| formula | symmetry | case | functional | remark | result | measured |
|---|---|---|---|---|---|---|
| MgTiRuRh | F-43m, No. 216 | - | r²SCAN | - | wavelength at the reflectance minimum 620 nm; minimum reflectance of the dip 46 % | - |
| Ba3InO | Pm-3m, No. 221 | (100) face, outermost layer a half layer of Ba2O, subsurface BaIn | r2SCAN+rVV10 | - | Δz of surface O (positive away from the slab center) -0.20 Å | - |
| CsCuS4 | P212121 | - | r2SCAN+rVV10 | - | ω_max 485 cm^-1; maximum ωLO(Γ) 485 cm^-1; average phonon frequency 192 cm^-1; TD derived from the average phonon frequency 369 K; width of the largest phonon bandgap 66 cm^-1; vibrational zero-point energy 35.7 meV per atom | - |
| Ca4BiSbS | Cmcm, No. 63 | - | r2SCAN+rVV10 | - | valence-band separation Ev1 − Ev2 0.16 eV | - |
| tetragonal SrHfO3 | I4/mcm | Ta substituting for Hf, 12.5% Ta | r2SCAN+rVV10 | doubtful: the moment doesn't fit the electron count, so bands are partly filled on this k-mesh | total spin magnetic moment of the cell 0.556 Bohr magnetons; largest single-site spin moment (m_max) 0.262 Bohr magnetons | - |
| CsLu7Se11 | Cmce | - | BEEF-vdW | - | average volume per atom 29.7 Å^3/atom | volume 28.19 Å³/atom (293 K, diffraction) |
| La4ThP5 | I4/m, No. 87 | - | r2SCAN+rVV10 | - | Fermi-level DOS projected onto La 5d orbitals (per eV per La atom) 0.32; Fermi-level DOS projected onto La 4f orbitals (per eV per La atom) 0.039; Fermi-level DOS projected onto Th 6d orbitals (per eV per Th atom) 0.30; Fermi-level DOS projected onto Th 5f orbitals (per eV per Th atom) 0.12; Fermi-level DOS projected onto P 3p orbitals (per eV per P atom) 0.063 | - |
| BaHfSe3 | C2/c, No. 15 | - | r2SCAN+rVV10 | elastically unstable | stiffness coefficient c44 -3.9 GPa; stiffness coefficient c55 16.4 GPa; stiffness coefficient c66 20.0 GPa; stiffness coefficient c15 -1.2 GPa; stiffness coefficient c25 3.2 GPa; stiffness coefficient c35 6.1 GPa | - |
| BaCuScTe2Se | Cmcm, No. 63 | Mg atom occupying a Cu lattice site (Mg_Cu), optimal growth conditions for forming the defect | r2SCAN+rVV10 with HSE06 band edges | further charges may be stable | formation energy for EF in the middle of the band gap 0.65 eV | - |
| Mn2FePt | I-4m2 | - | r²SCAN | - | stiffness coefficient c11 208 GPa; stiffness coefficient c12 130 GPa; stiffness coefficient c13 91.1 GPa; stiffness coefficient c33 216 GPa; stiffness coefficient c44 102 GPa; stiffness coefficient c66 117 GPa | - |
| KTaN2 | I-42d, No. 122 | (110) face, 4.1 Å thin film | GGA-PBEsol | - | theoretical minimum direct band gap 1.046 eV | bulk KTaN2 (Pbca): band gap 2.5 eV (powder, diffuse reflectance) |
| HoRuB2 | Pnma | - | r²SCAN | - | magnitude of the B quadrupole coupling constant 0.301 MHz; highest B NQR frequency 0.166 MHz | - |
| Ca2MgNpO6 | P21/c | - | r²SCAN | - | conduction-band density-of-states effective mass 9.3 m₀; conduction-band effective DOS at 300 K 7.1e+20 cm^-3; E(next same-spin CB) − E(lowest CB) 0.00 eV; energy of the opposite-spin conduction band minimum above the CBM 0.09 eV; density of states effective mass of holes 34 m₀; VB effective density of states at 300 K 5.1e+21 cm^-3 | - |
| C18H12N2O2 | P-1, No. 2 | - | r2SCAN+rVV10 | - | minimum H–N interatomic distance 1.03 Å; minimum C–H interatomic distance 1.08 Å; minimum C–O interatomic distance 1.24 Å; shortest C–C bond length 1.38 Å; minimum C–N interatomic distance 1.38 Å | - |
| Mg4ZnIn4 | I4/mmm | - | r²SCAN | - | reflectivity at 450 nm 88 %; reflectivity at 550 nm 88 %; reflectivity at 633 nm 86 %; reflectivity at 650 nm 86 % | - |
| Mg5PdAu2In2 | P4/mbm, No. 127 | - | r²SCAN | - | avg. Im ε_inter for λ from 800 to 2500 nm 65 | - |
| Li2Sc2PdPtAl2 | P-4m2, No. 115 | - | r²SCAN | - | asymmetry parameter η of the Sc EFG tensor 1; magnitude of the Sc quadrupole coupling constant 4.24 MHz; highest Sc NQR frequency 0.810 MHz; electric field gradient Vzz at Pd -1.31 ×10²¹ V/m²; asymmetry parameter η of the Pd EFG tensor 0.00 | - |
| NiAlTe | R3m, No. 160 | - | r2SCAN+rVV10 | - | σ_abs/V for a small spherical nanoparticle in water at λ = 400–700 nm 13 μm²/μm³; σ_abs/V for a small spherical nanoparticle in water at λ = 700–1350 nm 1.5 μm²/μm³ | - |
| Y5Au4In | P4/mmm, No. 123 | - | r²SCAN | - | ε2^inter(0.5 eV) 69; ε2^inter(0.75 eV) 46; ε2^inter(1 eV) 21; ε2^inter(1.25 eV) 17; ε2^inter(1.5 eV) 13; ε2^inter(2 eV) 11 | - |
| amorphous Ti60Ta20Zr20 | - | - | r²SCAN | a learned potential made the glass; some cells are partly ordered | mass per unit volume 7.38 g/cm^3 | - |
| Mn2GeC | P63/mmc, No. 194 | - | r²SCAN | - | number of electrons in occupied 3d states per Mn atom 5.7; occupied Mn 3d band center relative to the Fermi level -2.95 eV; number of electrons in occupied 4s states per Ge atom 1.5; occupied Ge 4s band center relative to the Fermi level -9.37 eV; number of electrons in occupied 4p states per Ge atom 2.9; occupied Ge 4p band center relative to the Fermi level -4.27 eV | - |
| Cs3PdF5 | P4/mbm, No. 127 | - | HSE | - | theoretical Eg^dir 4.73 eV; theoretical Eg^SOC 4.60 eV; theoretical min. direct gap (incl. SOC) 4.62 eV | - |
| Cu3Au6Zn2 | P-1, No. 2 | - | r²SCAN | - | density of states at the Fermi level with spin-orbit coupling 0.28 per eV per atom | - |
| C26H20Mn2N4O12P2 | P-1, No. 2 | - | r2SCAN+rVV10 | - | ΔE_hull 177 meV per atom; E_coh 5.33 eV per atom; theoretical density 1.86 g/cm^3 | - |